Computed values

Co4Mn9Po3 (Cmmm) by r²SCAN with spin-orbit coupling in second variation -> orbital moment m_L of the most magnetic atom calculated with r²SCAN 0.052 μB
KAgPuTe3 (potassium silver plutonium telluride) (Cmcm) by r²SCAN+rVV10 -> principal EFG component V_zz at the K site -0.126 ×10²¹ V/m², electric field gradient asymmetry η at the potassium nucleus 0.33, absolute value of eQV_zz/h at the potassium nucleus 0.184 MHz, maximum potassium nuclear quadrupole resonance (NQR) frequency 0.094 MHz, principal EFG component V_zz at the Ag site -2.04 ×10²¹ V/m², electric field gradient asymmetry η at the silver nucleus 0.07
SnAuBO4 (P1) by r²SCAN+rVV10 -> density 7.77 g/cm³, energy relative to competing phases 89 meV per atom, density of states at the Fermi energy 0.05 per eV per atom
Hg2ZnSe3 (mercury zinc selenide) (Cc), (110) facet, outermost layer Se, subsurface Hg and, on the other side, outermost layer Hg, subsurface Se and Hg by r²SCAN+rVV10 -> mean surface energy γ 0.47 J/m^2, tensile surface stress averaged over both faces and all in-plane directions 0.0 N/m
CrGaTeO6 (P4_2nm) by r²SCAN+rVV10 -> density 6.17 g/cm³, energy relative to competing phases 1 meV per atom, cohesion energy 4.76 eV atom⁻¹
glassy Al0.54Hf0.25La0.21O1.62 by r²SCAN+rVV10 (remark: a learned potential made the glass) -> density 5.772 g/cm³, Young modulus 127.133 GPa, ⟨CN_cation⟩ 5.616, avg. bond length 2.096 angstrom, energy of formation -3.485 eV atom⁻¹
Mo2OsB2 (molybdenum osmium boride) (Pnnm) by DFT (r2SCAN) -> mean atomic volume 11.1 Å³ per atom
Cd3TeS2 (Cc) by DFT (r2SCAN) -> density 5.17 g/cm³, energy relative to competing phases 23 meV per atom, cohesion energy 2.60 eV atom⁻¹
Ga2Y2GeSi (Amm2) by DFT (r2SCAN) -> average Bader volume of Y 16.0 Å3, average Bader volume of Ga 19.5 Å3, average Bader volume of Ge 24.9 Å3, average Bader volume of Si 24.3 Å3
HgAsP (R3m) by r²SCAN+rVV10 -> m_n* parallel to the (001) plane 0.19 mₑ, electron effective mass along [001] 0.27 mₑ
CuMg2GaS4 (copper magnesium gallium sulfide) (I-42m) by DFT (r2SCAN) -> valence-band hole effective mass within the ab plane 3.4 mₑ, hole effective mass along the c axis 4.3 mₑ
GePtS3Se (Pm) by vdW-DF-cx -> mean atomic volume 19.9 Å³ per atom
LiSbO3 (Pnna), (101) facet by DFT (r2SCAN) -> surface energy 1.36 J/m^2
C20H28CuNa2O26 (C2/m) by hybrid DFT (HSE06) -> largest unsigned sphere-projected magnetic moment among copper sites 0.82 μB
A-site-ordered perovskite Mn4Cu3CaO12 by r²SCAN+U -> mean on-site interatomic force constant (IFC) for Ca 119 N/m, mean on-site interatomic force constant (IFC) for Cu 231 N/m, mean on-site interatomic force constant (IFC) for Mn 384 N/m, mean on-site interatomic force constant (IFC) for O 221 N/m
Ga4SnO8 (gallium tin oxide) (C2/m), CB electrons by HSE06+SOC -> thermoelectric power at 600 K and a carrier density of 1e+18 cm⁻³ -423 uV/K, thermoelectric power at 600 K and a carrier density of 1e+19 cm⁻³ -231 uV/K, thermoelectric power at 600 K and a carrier density of 1e+20 cm⁻³ -79 uV/K
orthorhombic CuTe by optB86b-vdW -> heat of formation -0.04 eV atom⁻¹ [expt.: formation enthalpy -0.1223 eV/atom (powder, 298 K, emf)]
Ti20Ge9Sb3 (Pm) by DFT (r2SCAN) -> plasma frequency 2.21 eV, Fermi-surface rms average of v_F 2.11 ×10⁵ m/s, λ × ρ_0 22.8 ×10⁻¹⁶ Ω m², ħω_p,min 1.55 eV, plasma frequency along the direction where it is highest 3.07 eV, resistivity × MFP along the best axis 13.1 ×10⁻¹⁶ Ω m²
P_Si at the SiO2/Si(001) interface, interface model with a dimer, 1.69×10¹⁴ per cm² by DFT (r2SCAN) (remark: energies inside the oxide are probably several eV too high; an idealized interface; this method failed its lab check) -> total energy with the impurity replacing Si in the interior of Si minus that with it at the main interface site 0.27 eV, substitutional dopant energy in the sixth silicon atomic layer from the interface, referenced to the primary interface site 0.28 eV, E_rel (substitutional, Si atomic layer 3, main interface site = 0) 0.22 eV, E_rel (substitutional, Si atomic layer 2, main interface site = 0) 0.00 eV, energy with respect to the main interfacial site when replacing Si in the first atomic layer of silicon 1.16 eV, relative energy (Si site in bulk-like SiO2 vs. main interface site) 4.94 eV
Zr3Nb2Ir3 intermetallic (P6_3/mcm) by DFT (r2SCAN) -> ρ × λ (worst axis) 25.8 ×10⁻¹⁶ Ω m²
Ca2B6O11 (P2_1/c), C at the O position (C_{O}), site 4e at 0.11 0.64 0.03 by r²SCAN with HSE06 band edges (remark: further charges may be stable) -> free-to-bound emission linewidth at room temperature (electron capture in charge state 0) 0.85 eV
CaSrSiO4 (P2_1/m), (001) facet, outermost layer Sr, subsurface O, from the bulk band edges by DFT (r2SCAN) -> valence band maximum below the vacuum level 3.90 eV
BiOCl (R-3m) by r²SCAN+rVV10 -> barrier height for layer gliding 1.26 meV/Å², interlayer slip barrier (harder-to-shear interface if there are two) 1.26 meV/Å²
Fe4AuAl5 intermetallic (P4/mmm) by DFT (r2SCAN) -> DOS(E_F) 0.41 per eV per atom